{"compound": "CaLa2SnO", "space_group": "P4/mmm", "method": "WC", "electronic density of states near the Fermi level (within about 0.2 eV) [states/eV per atom]": 0.882}
{"compound": "EuBN2(01-12) slab", "space_group": "R-3c, rhombohedral", "system": "Eu-terminated, with N beneath", "method": "r2SCAN", "vacuum work function [eV]": 3.14}
{"compound": "Nb3Si5As", "space_group": "C2", "method": "PET-OMat-S (machine-learned potential)", "lowest zone-centre optic mode frequency (negative when imaginary) [cm^-1]": 148.5}
{"compound": "Ti2WIn intermetallic", "space_group": "P4/mmm, tetragonal", "method": "PBEsol+DMFT", "highest long-lived on-site d-electron moment in the paramagnetic (PM) phase [μ_B]": 0.097, "largest instantaneous d-shell moment m_inst [μ_B]": 1.613, "quasiparticle mass enhancement 1/Z": 1.115}
{"compound": "Fe2CoZn intermetallic", "space_group": "P4/mmm, tetragonal", "method": "r²SCAN with spin–orbit coupling", "magnetic anisotropy energy density [MJ/m³]": 1.92, "E_MAE [meV per magnetic atom]": 0.19, "magnetic anisotropy field HK [T]": 2.8, "magnetic hardness parameter κ": 0.91, "BH_max limit [kJ/m³]": 582, "spin magnetisation [T]": 1.71}
{"compound": "CsBF4", "space_group": "Pnma, orthorhombic", "method": "r2SCAN", "me* [m_e]": 0.56}
{"compound": "C12H11Br2NO2", "space_group": "P-1", "method": "r²SCAN+rVV10", "single-crystal elastic constant C11 [GPa]": 16.7, "single-crystal elastic constant C12 [GPa]": 5.9, "single-crystal elastic constant C13 [GPa]": 12.5, "single-crystal elastic constant C22 [GPa]": 29.4, "single-crystal elastic constant C23 [GPa]": 8.1, "single-crystal elastic constant C33 [GPa]": 33.4}
{"compound": "Ta2Mo3 intermetallic", "space_group": "R-3m, rhombohedral", "method": "r2SCAN", "DOS at EF with SOC [per eV per atom]": 0.42}
{"compound": "Ta3Ni2Ga intermetallic", "space_group": "C2/m, monoclinic", "method": "r2SCAN", "ΔEf [eV atom⁻¹]": -0.33}
{"compound": "KAlSb4", "space_group": "Pnma", "system": "temperature: 600, bands: hse06, carriers: electrons, doping: 19", "method": "AMSET without the carriers' screening of phonons (r²SCAN's bands fitted to HSE06's, with spin-orbit coupling)", "polar optical phonon scattering rate of electrons in the pure crystal at 600 K [per ps]": 31.2, "electrical conductivity at an electron concentration of 10¹⁹ cm⁻³ and 600 K (AMSET) [S/cm]": 248, "S (AMSET, ne = 10¹⁹ cm⁻³, T = 600 K) [μV K⁻¹]": -244}
{"compound": "cadmium phosphide (CdP2)", "space_group": "Pna21, orthorhombic", "method": "r2SCAN", "mean coefficient of linear thermal expansion at 100 K [ppm/°C]": 2.8, "mean coefficient of linear thermal expansion at 200 K [ppm/°C]": 5.6, "mean coefficient of linear thermal expansion at 300 K [ppm/°C]": 6.7, "mean coefficient of linear thermal expansion at 400 K [ppm/°C]": 7.2, "mean coefficient of linear thermal expansion at 500 K [ppm/°C]": 7.5, "mean coefficient of linear thermal expansion at 700 K [ppm/°C]": 7.7}
{"compound": "ZrV8W3 intermetallic", "space_group": "P3m1, trigonal", "method": "r2SCAN", "Im ε_inter at ħω = 0.5 eV": 55, "Im ε_inter at ħω = 0.75 eV": 45, "Im ε_inter at ħω = 1 eV": 51, "Im ε_inter at ħω = 1.25 eV": 45, "Im ε_inter at ħω = 1.5 eV": 43, "Im ε_inter at ħω = 2 eV": 36}
{"compound": "calcium bismuth fluoride (Ca5Bi3F)", "space_group": "I4/mcm, tetragonal", "system": "substitutional La on the Ca site (La(Ca)), site 4c at 0 0 0, in the growth that favours it most", "method": "r²SCAN+rVV10 with HSE06 band edges", "energy of formation for net charge +1 with the electron chemical potential at the VBM [eV]": 0.01, "energy of formation for net charge 0 with the electron chemical potential at the VBM [eV]": 0.42}
{"compound": "nickel rhodium fluoride (NiRhF6)", "space_group": "R-3, rhombohedral", "method": "r²SCAN+U", "K/μ": 1.33, "speed of sound (longitudinal) [km/s]": 4.34, "sound velocity vT (shear mode) [km/s]": 2.66, "mean acoustic wave velocity [km/s]": 2.93, "Debye temperature θD [K]": 383, "minimal lattice thermal conductivity (k_min) [W/mK]": 1.0}
{"compound": "Ba26EuGe12O3", "space_group": "I4/m", "method": "r2SCAN", "cell volume per atom [Å^3/atom]": 36.0}
{"compound": "Ba3BiBO3", "space_group": "P63/mmc", "system": "(11-28) surface", "method": "r²SCAN+rVV10", "surface IP [eV]": 2.85}
{"compound": "calcium hafnium zirconium oxide (Ca2HfZrO6)", "space_group": "P21/c, monoclinic", "system": "at 300 K", "method": "r2SCAN", "κph [W/mK]": 4.5, "lattice thermal conductivity κl in the absence of isotopic disorder [W/mK]": 4.5, "lattice thermal conductivity of a polycrystal with 100 nm grains [W/mK]": 3.3, "thermal diffusivity of the lattice [mm²/s]": 1.7, "constant-volume heat capacity [MJ/(m³ K)]": 2.60, "specific-heat-weighted anharmonic phonon linewidth in percent of frequency": 2.5}
{"compound": "Ti3Rh4Al8 intermetallic", "space_group": "Fm-3m, cubic", "method": "r2SCAN", "electron occupation of the 3d subshell per titanium atom": 2.9, "Ti 3d-band center vs. EF (occupied states) [eV]": -1.83, "electron occupation of the 4d subshell per rhodium atom": 8.4, "Rh 4d-band center vs. EF (occupied states) [eV]": -3.44, "electron occupation of the 3p subshell per aluminum atom": 2.2, "Al 3p-band center vs. EF (occupied states) [eV]": -3.83}
{"compound": "body-centered cubic K", "experiment": "C11 3.7 GPa (cubic, single crystal, 295 K), C12 3.14 GPa (bcc, single crystal, 298 K), C44 1.88 GPa (single crystal)", "method": "r2SCAN", "single-crystal elastic constant C11 [GPa]": 4.0, "single-crystal elastic constant C12 [GPa]": 3.2, "single-crystal elastic constant C44 [GPa]": 2.6}
{"compound": "rubidium rhodium selenide (RbRhSe2)", "space_group": "R-3m, rhombohedral", "method": "r2SCAN", "nearest-neighbour Rh–Se distance [Å]": 2.54, "nearest-neighbour Rb–Se distance [Å]": 3.36}
{"compound": "Ca2SiO4", "space_group": "R-3, rhombohedral", "method": "a hybrid's calculation of manganese's light (HSE06 ΔSCF on r²SCAN+U's structure, scaled to measurement)", "Mn²⁺ photoluminescence (PL) energy [eV]": 1.95}
{"compound": "NiRuCu3 intermetallic", "space_group": "Imm2, orthorhombic", "system": "+1.12% shear strain between [010] and [100]", "method": "HISS", "calculated band-gap energy [eV]": 0.00}
{"compound": "amorphous Al–O (40 at.% Al and 60 at.% O)", "system": "substitutional Mo on the Al site (Mo(Al)), mean over sites", "method": "HSE06", "remark": "this method missed its lab check; a learned potential made the glass", "vertical CTL (+3 → +2) vs. VBM [eV]": 2.22, "E_CBM − ε_vert(+3→+2) [eV]": 3.24, "vertical CTL (+2 → +1) vs. VBM [eV]": 3.91, "E_CBM − ε_vert(+2→+1) [eV]": 1.55, "vertical CTL (+1 → +2) vs. VBM [eV]": 0.76, "E_CBM − ε_vert(+1→+2) [eV]": 4.70}
{"compound": "CuRhO2(01-12)/MgRh2O4(100) junction", "method": "r²SCAN+rVV10", "ideal work of separation [J/m²]": 1.85, "shortest nearest-neighbor distance across the interface [Å]": 1.93, "interface dipole [eV]": -0.257}